Simulation summary

Ir5CuZn2B2 (space group P4/mbm) by DFT-r2SCAN -> cell volume per atom 12 Å³ per atom
AlBN2 (space group R3m) by PBE+D3 -> cell volume per atom 8 Å³ per atom
BiAl4Se5 (space group P1) by r²SCAN+rVV10 -> cell volume per atom 26 Å³ per atom
ScCoC2 (space group Amm2) by DFT-r2SCAN -> cell volume per atom 10 Å³ per atom
PdSiS (space group P213) by DFT-r2SCAN -> cell volume per atom 16 Å³ per atom
rutile germanium dioxide (space group P42/mnm), +0.5% (001) biaxial strain by DFT-PBEsol -> cell volume per atom 9 Å³ per atom; vs observed: unstrained GeO2 (P42/mnm): volume 9.21 Å³/atom (diffraction)
Al2SbP (space group R-3m) by RPBE -> cell volume per atom 20 Å³ per atom
Sr2CoSbO6 (space group I4/mmm) by r²SCAN+U -> cell volume per atom 12 Å³ per atom
Ag2CuSn (space group I-4m2) by DFT-PBEsol -> cell volume per atom 17 Å³ per atom
TaNb2N3 (space group C2/m), 7.5 GPa by DFT-PBE -> cell volume per atom 11 Å³ per atom
half-Heusler MgCuSn by TPSS -> cell volume per atom 20 Å³ per atom; vs observed: volume 20.09 Å³/atom (diffraction)
W(PO4)N (space group Cc) by DFT-r2SCAN -> cell volume per atom 13 Å³ per atom